First-principles data

Within r²SCAN+rVV10, Hf2SbTe2 in R-3m is found to have a layer strain when freed of 0.0 %, a layer spacing in the crystal of 10.10 Å and a shortest contact between layers of 3.99 Å.
Within optB88-vdW, the (100) surface of Zr4NiGa in I422 (13.3 Å film) is found to have a computed band gap of 0.00 eV.
Si(110) contacted by CoSi, with Sc segregated at the interface was studied in r2SCAN, where its interface energy equals 0.88 J/m².
Within r²SCAN+D3(BJ), YGa4AlAs6 in P3m1 (remark: doubtful) is found to have a mean electronic relative permittivity of 10.34 and a long-wavelength refractive index (mean over directions) of 3.215.
LiVO2(OH)2 (1 -1 1) in P1 was studied in r²SCAN+rVV10, where its surface energy equals 0.49 J/m2.
Within PET-OMat-S (machine-learned potential), Cs5AuI4 in I4/mmm is found to have an elastic constant C44 of 2.32 GPa, a Poisson's ratio (Hill average) of 0.295, a longitudinal speed of sound in a polycrystal of 1.871 km/s, a transverse speed of sound in a polycrystal of 1.008 km/s and an elastic Debye temperature of 85.97 K.
MgInAlSe4 in I-4 was studied in SevenNet-0 (machine-learned potential), where its bulk modulus equals 27 GPa.
Within r2SCAN, Co3PdGa4 in Pmmm is found to have a states at the Fermi level per eV per atom of its element (Co 3d) of 0.42, a states at the Fermi level per eV per atom of its element (Pd 4d) of 0.13, a states at the Fermi level per eV per atom of its element (Ga 4s) of 0.025 and a states at the Fermi level per eV per atom of its element (Ga 4p) of 0.13.
Within r²SCAN+rVV10, KGaTe3 in P1 is found to have a mean Bader charge (K) of 0.84 e, a mean Bader charge (Ga) of 0.69 e and a mean Bader charge (Te) of -0.51 e.
Within r2SCAN, melt-quenched amorphous Sn–In–Mg–O (18.4 at.% Sn, 12.8 at.% In, 6.4 at.% Mg and 62.4 at.% O) (remark: a learned potential made the glass) is found to have a static dielectric constant of 13.306.
ZrNb5C4 in P3m1 was studied in HSE06, where its volume equals 13.6 Å³/atom.
Ca4LaAg2 in P21/m was studied in r2SCAN, where its mean Bader charge (Ca) equals 1.05 e, its mean Bader charge (La) equals 0.66 e and its mean Bader charge (Ag) equals -2.44 e.
Within r²SCAN+rVV10 shifted to the HSE06 gap, Rb3Ac3NpS8 in R-3m is found to have a refractive index at 589 nm (across c) of 2.12 and a refractive index at 589 nm (along c) of 1.98.
Within r²SCAN with HSE06 band edges, a substitutional aluminum atom (Al_Si) in Si (elemental silicon) is found to have a transition level above valence band (0/-1) of 0.14 eV and a transition level below conduction band (0/-1) of 1.00 eV. In experiments on Si (Fd-3m), the defect level above the valence band is 67 meV (single crystal, for Al, shallow acceptor) and the defect level above the valence band is 0.069 eV (for Al, acceptor, optical ionization).
Within PBEsol+DMFT, Mn3Al5 in Cmmm (+1.5% biaxial strain in the (001) plane, other dimensions held) is found to have a largest lasting moment of a d shell in the paramagnet of 2.445 μB and a largest instantaneous moment of a d shell of 2.878 μB.
La2TeO6 (lanthanum orthotellurate) in P212121 was studied in r²SCAN with spin–orbit coupling, where its valence spin splitting equals 11 meV and its conduction spin splitting equals 0.00 meV.
Ni substituting for Cu (5-fold site) in Sr2AgCu3P4 in C222 (1 in 9) was studied in r2SCAN, where its lattice constant a equals 5.950 Å, its lattice constant b equals 5.993 Å, its lattice constant c equals 9.826 Å, its mean distance from the doped site to its 5 nearest neighbours equals 2.288 Å and its change in volume per atom equals -0.670 %.
RbC2N2I3 in Pmmn was studied in r²SCAN+rVV10, where its shear modulus equals 4.7 GPa, its Young's modulus equals 12.4 GPa, its Poisson ratio equals 0.32, its density equals 3.72 g/cm³, its hydrostatic bulk modulus equals 10.6 GPa and its universal anisotropy index equals 2.7.
Tl2PbO2 in Cm was studied in rev-vdW-DF2, where its computed band gap equals 0.00 eV.
SrHg2In2 in I4/mmm was studied in r2SCAN, where its mean Bader charge (Sr) equals 1.45 e, its mean Bader charge (Hg) equals -0.83 e and its mean Bader charge (In) equals 0.11 e.
Within r²SCAN+rVV10, RbPbCuS2 in P2/c is found to have a computed least direct gap of 1.15 eV and a computed band gap with spin-orbit coupling of 0.90 eV.
Within r2SCAN, SnP2N4 in Cmm2 (T = 300 K) is found to have a cubic forces at classical thermal displacements percent of harmonic of 11, a four phonon percent of heat carrying phonons scattering of 3 and a tunnelling percent of conductivity of 3.
Within HSE06, the carbon–titanium complex (C_O–Ti_Zr) in monoclinic zirconium(IV) oxide in P21/c (remark: some electrons of C_O–Ti_Zr(-3) may be the host's own) is found to have a net spin moment (charge -3) of 1 μB.
Within r²SCAN+rVV10, C12H15ClN2O5 in P-1 is found to have an electrons per atom (filled shells, N 2p) of 3.9, a band centre from the valence band top (filled shells, N 2p) of -6.07 eV, an electrons per atom (filled shells, Cl 3p) of 5.1 and a band centre from the valence band top (filled shells, Cl 3p) of -3.26 eV.
Within r²SCAN+rVV10, BaTa4S8 in P-1 is found to have a states at the Fermi level of 0.37 per eV per atom.
Within r²SCANh, RaTi2O5 in Pnma is found to have a volume of 14.1 Å³/atom.
A titanium-for-silicon substitution (Ti_Si) in CuSiO3 (copper(II) metasilicate) in Pmma (x_Ti = 25%) was studied in mBEEF (remark: not the ground state), where its net spin moment of the cell equals 4 μB and its largest spin moment on one atom equals 0.708 μB.
Within r²SCAN+rVV10, LiNbO3-type ZnSnO3 in R3c is found to have a volume of 11.2 Å³/atom.
Within mBEEF, marcasite ferrous disulfide in Pnnm (pressurized to 4 GPa) is found to have a volume of 13.1 Å³/atom. When FeS2 (Pnnm) at ambient pressure is measured, the volume is 13.61 Å³/atom (diffraction).
Within r²SCAN+rVV10, Y3AlTe6 in Cmc21 is found to have an energy above hull of 42 meV/atom, a cohesive energy of 4.53 eV/atom, a density of 5.46 g/cm³ and a formation energy with spin-orbit coupling of -1.344 eV/atom.
Within r2SCAN, CsZnInP2 (0 1 0) in C2/m (6.2 Å thick) is found to have a surface energy of 0.53 J/m2.
V5Mo in P-3m1 was studied in OFR2, where its density of states within about 0.2 eV of the Fermi level equals 1.449 states/eV per atom.